Computed values

Task: estimate the PBEsol+DMFT result for rhombohedral Co2SSe2 in R-3m (on the lattice of Mn2SSe2).
Answer: γ 7.610 mJ/(mol K²)

Q: What does PBEsol+DMFT give for PtCo4Ni3 in Pmm2 (+1% biaxial strain in the (010) plane)?
A: The γ is 154.40 mJ/(mol K²).

Q: What does PBEsol+DMFT give for tetragonal NbNiSi in P4/nmm?
A: The γ is 7.353 mJ/(mol K²).

Task: estimate the PBEsol+DMFT result for tetragonal CoMn in P4/mmm.
Answer: γ 20.04 mJ/(mol K²)

Experimentally, FeGe (P213) has a Sommerfeld coefficient of 10.6 mJ/(mol K²) (at low temperatures, from the heat capacity, on single crystals).
Task: estimate the PBEsol+DMFT result for hexagonal iron monogermanide (FeGe).
Answer: γ 53.14 mJ/(mol K²)

Task: estimate the PBEsol+DMFT result for trigonal Rh4NiCu in P3m1.
Answer: γ 44.934 mJ/(mol K²)

Q: What does PBEsol+DMFT give for tetragonal TaVSi2AsP in P4mm?
A: The γ is 4.716 mJ/(mol K²).

Q: What does PBEsol+DMFT give for tetragonal TiCoCu in I4mm (+1.6% biaxial strain in the (001) plane)?
A: The γ is 11.019 mJ/(mol K²).